First-principles data

Q: What does r²SCAN+D3 give for CuAl2-type Zr2Ni?
A: The μ_spin(Ni) is 0.00 μB.

Q: What does r²SCAN give for the 193Ir nuclear gamma resonance (NGR) spectrum of Ba2RhIrZn6 (R-3m, no. 166)?
A: The isomeric shift of iridium referred to Ir metal is 0.52 mm/s.

Q: What does MACE-MPA-0 (machine-learned potential) give for Ag4Sn (C2/m, no. 12) (biaxial ε_∥ = +2.4%, (100) plane)?
A: The V/N is 19.4 Å³/atom.

Q: What does r²SCAN+rVV10 give for BiMgO2F (P4mm, no. 99)?
A: The distance to the convex hull is 9 meV per atom, the E_coh is 4.62 eV per atom, the crystallographic density D_x is 6.81 g/cm3 and the formation energy per atom including spin-orbit coupling is -2.346 eV per atom.

Task: estimate the r²SCAN result for Cd2Al3GaTe8 (C2, no. 5) (cell parameters taken from Mg2Al3GaTe8).
Answer: computed minimum vertical band gap 2.071 eV

Q: What does r²SCAN+rVV10 give for RbCeTe2 (R-3m)?
A: The maximum atomic magnetic moment μ_max is 1.04 μB, the spontaneous magnetization is 0.00 T and the min(E_non-FM) − E_FM is -1 meV per magnetic atom.

Q: What does mBEEF give for hexagonal Ni2In?
A: The V/N is 13.6 Å³/atom.
Experimentally, it has a volume of 13.56 Å³/atom (diffraction).

Q: What does r²SCAN+rVV10 and HSE06 give for BaGd2S4 (Pnma, no. 62)?
A: The strongest infrared line wavenumber is 186 cm⁻¹, the absolute infrared intensity of the most intense band is 1189 km/mol, the total intensity of the IR-active modes is 3303 km/mol and the ω_LO,max is 332 cm⁻¹.

Q: What does r²SCAN give for Pd8AgTe2 (Cm)?
A: The n(Te 5p) per atom summed over filled states is 3.9 and the occupied Te 5p band centre relative to E_F is -5.33 eV.

Q: What does PBEsol give for NiPdSi (P4/nmm, no. 129)?
A: The E_f is -0.73 eV per atom.

Q: What does r²SCAN give for CAS2 (CaAl2Si2O8) (P21, no. 4)?
A: The elastic stiffness constant C11 is 104 GPa, the elastic stiffness constant C12 is 56.3 GPa, the elastic stiffness constant C13 is 43.8 GPa, the elastic stiffness constant C22 is 140 GPa, the elastic stiffness constant C23 is 51.9 GPa and the elastic stiffness constant C33 is 157 GPa.

Task: estimate the r²SCAN result for the SrPd2Al9(110) surface (I41/amd, no. 141) (outermost layer half a plane of SrAl, subsurface 2 Al).
Answer: Δz of surface Sr (positive away from the slab center) -0.12 Å and Δz of surface Al (positive away from the slab center) -0.26 Å

Task: estimate the PBEsol result for a neutral W vacancy (site 2 of 3) in VW3N4 (Pmm2) (32-atom cell, from the pure elements).
Answer: formation energy E_f -1.59 eV

Q: What does r²SCAN give for Y2Ni4GeP3 (P4mm)?
A: The absorptive part ε_2 of the interband dielectric function averaged from 800 to 2500 nm is 23.

Task: estimate the r²SCAN+rVV10 result for C9H9N3O5 (P21, no. 4).
Answer: V/N 9.1 Å³/atom

Task: estimate the r²SCAN result for Nb3Zr on amorphous HfO2 (remark: a learned potential made the glass).
Answer: electrode work function (WF) after interface cleavage 3.652 eV and work per unit area to separate the interface without relaxation 3.147 J m-2

Q: What does r²SCAN shifted to the HSE06 gap give for Sr2ZnNpS5 (Cmc21, no. 36)?
A: The computed absorption onset energy minus bandgap is 0.28 eV, the direct absorption onset at α = 10 μm⁻¹ is 3.60 eV, the α_direct at λ = 589 nm is 0.00 per μm and the ideal solar cell efficiency for a 0.5 μm thick absorber with direct absorption only is 8.5 %.

Task: estimate the r²SCAN result for Ag2TeS (C2).
Answer: ε″ (interband, 0.5 eV) 51, ε″ (interband, 0.75 eV) 16, ε″ (interband, 1 eV) 12, ε″ (interband, 1.25 eV) 16, ε″ (interband, 1.5 eV) 12 and ε″ (interband, 2 eV) 11

Task: estimate the r²SCAN result for SrOsO3 (C2/m, no. 12).
Answer: hole mass 14° off the c-axis 5.2 m_0, hole eff. mass (b direction) 8.3 m_0 and hole mass 14° off the bc-plane normal 13 m_0

Q: What does r²SCAN+U give for Ra2CrPaO6 (Fm-3m, no. 225)?
A: The n(O 2p) per atom summed over filled states is 4.9 and the normalized first moment of the occupied O 2p projected density of states about the VBM is -2.45 eV.

Q: What does r²SCAN give for Pd3CuSb8 (R-3)?
A: The elastic stiffness constant C11 is 133 GPa, the elastic stiffness constant C12 is 63.5 GPa, the elastic stiffness constant C13 is 71.2 GPa, the elastic stiffness constant C33 is 123 GPa, the elastic stiffness constant C44 is 46.2 GPa and the elastic stiffness constant C14 is 13.2 GPa.

Q: What does r²SCAN with HSE06 band edges give for a native N interstitial (N_i) in β-trisilicon tetranitride (at the defect's most favorable μ limit)?
A: The formation energy (charge +3, Fermi level at VBM) is 5.18 eV, the formation energy (charge +2, Fermi level at VBM) is 4.68 eV, the formation energy (charge +1, Fermi level at VBM) is 5.04 eV, the formation energy (charge 0, Fermi level at VBM) is 6.25 eV, the formation energy (charge -1, Fermi level at VBM) is 8.44 eV and the formation energy (charge -2, Fermi level at VBM) is 12.44 eV.

Q: What does SOGGA give for Hg2GeSiAs4 (I-4, no. 82)?
A: The E_f is 0.03 eV per atom.

Task: estimate the r²SCAN+rVV10 result for the NaP15(1-10) surface (P-1, no. 2) (outermost layer half a plane of Na, subsurface P).
Answer: surface energy per unit area 0.23 J m-2

Q: What does r²SCAN+rVV10 give for Cs2PdICl3 (Amm2, no. 38)?
A: The VB1–VB2 splitting is 0.28 eV.

Q: What does r²SCAN shifted to the HSE06 gap give for La2YScS6 (P21/c, no. 14)?
A: The direct absorption onset at α = 1 μm⁻¹ is 3.27 eV, the computed absorption onset energy minus bandgap is 0.19 eV, the direct absorption onset at α = 10 μm⁻¹ is 3.60 eV, the α_direct at λ = 589 nm is 0.00 per μm and the ideal solar cell efficiency for a 0.5 μm thick absorber with direct absorption only is 2.6 %.

Task: estimate the r²SCAN+U result for SrMnGe2O6 (C2/c, no. 15).
Answer: u_rms(Ge) along a at 298 K 0.065 Å, square root of the b-axis mean-square displacement of Ge at 298 K 0.074 Å, √⟨u_c²⟩ of Ge at 298 K 0.069 Å, u_rms(O) along a at 298 K 0.090 Å, square root of the b-axis mean-square displacement of O at 298 K 0.092 Å and √⟨u_c²⟩ of O at 298 K 0.089 Å

Q: What does HISS give for MgInAl (Imma, no. 74)?
A: The V/N is 22.2 Å³/atom.

Task: estimate the r²SCAN+rVV10 result for hexagonal AuSn(0001)/fluorite-type PtIn2(111).
Answer: ideal work of separation (W_sep) 1.98 J m-2, closest atomic contact across the interface 2.73 Å and contact potential 0.0255 eV

Task: estimate the HSE06 result for InHHfF6 (P1, no. 1).
Answer: Debye temperature from elastic wave velocities 98.36 K

Q: What does r²SCAN give for VCoAs (Pnma, no. 62)?
A: The antiferromagnetic transition temperature is 597 K, the mean-field estimate of the ordering temperature is 857 K, the Curie–Weiss θ is -630 K and the spin-wave bandwidth is 298 meV.

Task: estimate the r²SCAN result for HfNbN (P3m1).
Answer: ρλ figure of merit along the worst transport axis 33.2 ×10⁻¹⁶ Ω m²